Q: What does HSE06 give for the (100) surface of orthorhombic La3CuO2S3 (Pnma, orthorhombic) (S termination above LaO, from the bulk band edges)?
A: The CBM depth below vacuum is 3.36 eV.

Q: What does r²SCAN give for monoclinic intermetallic Mg3Ir4Al7 (C2/m, monoclinic)?
A: The bulk modulus B is 129 GPa.

Q: What does r²SCAN give for Co2FeSi (Fm-3m) (at 600 K)?
A: The median heat-carrier MFP is 12 nm, the median group velocity of heat-carrying phonons is 3.3 km s⁻¹ and the τ_median of heat-conducting phonons is 4.2 ps.

Task: estimate the r²SCAN+rVV10 result for monoclinic Y2SiO5(11-1) on a hexagonal LiO(10-10) substrate.
Answer: work per unit area to separate the interface into two free surfaces 1.03 J m⁻², minimum atom–atom distance between film and substrate 1.86 Å and interface dipole barrier 1.31 eV

Task: estimate the an estimate of Ce³⁺'s light (PBEsol ΔSCF and a learned potential's force constants) result for monoclinic strontium tantalum oxide Sr3Ta2O8 (C2/c, monoclinic).
Answer: estimated Stokes shift for trivalent cerium 0.42 eV and estimated FWHM of each of the two Ce³⁺ emission bands at room temperature 271 meV

Q: What does r²SCAN give for triclinic Ca2TiSnSi2O10 (P-1, triclinic)?
A: The calcium phonon band centre is 197 1/cm, the titanium phonon band centre is 319 1/cm, the tin phonon band centre is 218 1/cm, the silicon phonon band centre is 581 1/cm and the oxygen phonon band centre is 481 1/cm.

Q: What does r²SCAN give for PdP2O6 (C2/c)?
A: The ΔE(VB1–VB2) is 0.00 eV.

Q: What does r²SCAN give for the (001) surface of tetragonal LaY(AsO4)2 (I-4, tetragonal) (2 O termination above YAs, from the bulk band edges)?
A: The E_vac − E_VBM is 7.89 eV.

Task: estimate the HSE06+SOC result for holes in wurtzite BeSe (P63mc).
Answer: Seebeck coefficient S at T = 900 K and doping concentration 1e+18 cm⁻³ 625 uV/K, Seebeck coefficient S at T = 900 K and doping concentration 1e+19 cm⁻³ 428 uV/K, Seebeck coefficient S at T = 900 K and doping concentration 1e+20 cm⁻³ 242 uV/K and Seebeck coefficient S at T = 900 K and doping concentration 1e+21 cm⁻³ 97 uV/K

Task: estimate the rVV10 result for rhombohedral In4S3SeTe2 (R3m, rhombohedral).
Answer: heat of formation -0.43 eV atom⁻¹

Q: What does r²SCAN+U give for cubic actinium uranium oxide Ac2U2O7 (Fd-3m, cubic)?
A: The unsigned on-site spin magnetic moment (U, w/ SOC) is 1.55 μ_B.

Q: What does r²SCAN give for chalcopyrite MgGeAs2?
A: The phononic thermal conductivity κph parallel to the crystallographic a axis at room temperature from the BTE at the r2SCAN level is 15.27 W/(m K), the lattice contribution to the thermal conductivity along b at room temperature (Boltzmann transport, r2SCAN meta-GGA) is 15.27 W/(m K), the lattice thermal conductivity along [001] at room temperature obtained by solving the BTE with r2SCAN force constants is 17.16 W/(m K), the Λ at κ_cum/κL = 0.5 (r2SCAN phonon BTE, 300 K) is 169.4 nm, the isotopically pure average lattice thermal conductivity at room temperature (r2SCAN, BTE) is 16.26 W/(m K) and the proportion of heat-carrying phonon scattering due to four-phonon interactions in an r2SCAN BTE calculation at room temperature is 9.4 %.

Task: estimate the HSEsol result for cubic intermetallic TiAl7 (Fm-3m, cubic) (remark: doubtful).
Answer: ΘD (elastic) 440.6 K

Task: estimate the PBE result for In4(P2S6)3 (P21/c).
Answer: heat of formation -0.37 eV atom⁻¹

Q: What does r²SCAN+rVV10 give for monoclinic C12H9Cl2N5OZn2 (C2/c, monoclinic)?
A: The elastic constant C44 is 4.7 GPa, the elastic constant C55 is 10.2 GPa, the elastic constant C66 is 2.8 GPa, the elastic constant C15 is -3.7 GPa, the elastic constant C25 is -2.7 GPa and the elastic constant C35 is -25.0 GPa.

Task: estimate the HSE06 result for tetragonal Ag2ZnSiTe4 (I-4, tetragonal) (constrained to the Na2ZnSiTe4 lattice) (remark: doubtful: it relaxed to a cell whose proportions differ from the given one's by over 8%).
Answer: electron effective mass m* 0.12 m0

Task: estimate the r²SCAN+rVV10 result for Pb(SeH)I (P63mc).
Answer: heat of formation -0.39 eV atom⁻¹

Q: What does r²SCAN+U, with Nd³⁺ and U = 5 eV give for pyrochlore Nd2Hf2O7 (U: 5, valence: 3)?
A: The uppermost filled 4f level position calculated with r2SCAN + Hubbard U is -2.4 eV and the r2SCAN+U energy of the lowest unoccupied 4f state is 4.5 eV.

Task: estimate the r²SCAN result for monoclinic Cu5Ge2S7 (C2, monoclinic).
Answer: mean energy of the filled sulfur 3p states measured from the Fermi level -4.20 eV

Q: What does r²SCAN+SOC give for hole-type charge carriers in tetragonal mercury beryllium telluride HgBeTe2 (I-42d, tetragonal)?
A: The Seebeck coefficient S at T = 600 K and doping concentration 1e+18 cm⁻³ is 542 uV/K, the Seebeck coefficient S at T = 600 K and doping concentration 1e+19 cm⁻³ is 346 uV/K, the Seebeck coefficient S at T = 600 K and doping concentration 1e+20 cm⁻³ is 167 uV/K and the Seebeck coefficient S at T = 600 K and doping concentration 1e+21 cm⁻³ is 59 uV/K.

Task: estimate the r²SCAN result for trigonal Ba3ZnTe2O9 (P-3m1, trigonal).
Answer: Re εr at 633 nm wavelength 2.5 and imaginary part of the dielectric function at 633 nm 1.8

Q: What does r²SCAN+SOC give for orthorhombic sodium aluminum titanium oxide NaAl5Ti2O12 (Pbam, orthorhombic)?
A: The energy separation of the spin-split valence bands is 0.00 meV, the valence-band linear Rashba/Dresselhaus spin-splitting coefficient is 0.00 eV Å, the spin splitting of the conduction band is 0.00 meV and the spin-splitting parameter α of the conduction band is 0.00 eV Å.

Q: What does r²SCAN+U give for monoclinic sodium calcium neptunium oxide Na2Ca2NpO6 (C2/m, monoclinic)?
A: The energy above the convex hull is 57 meV/atom and the crystal density is 4.65 g/cc.

Q: What does r²SCAN+rVV10 give for Pm-3m VIr3(100) on Fm-3m SrO(100)?
A: The minimum atom–atom distance between film and substrate is 2.11 Å and the interface dipole barrier is 4.71 eV.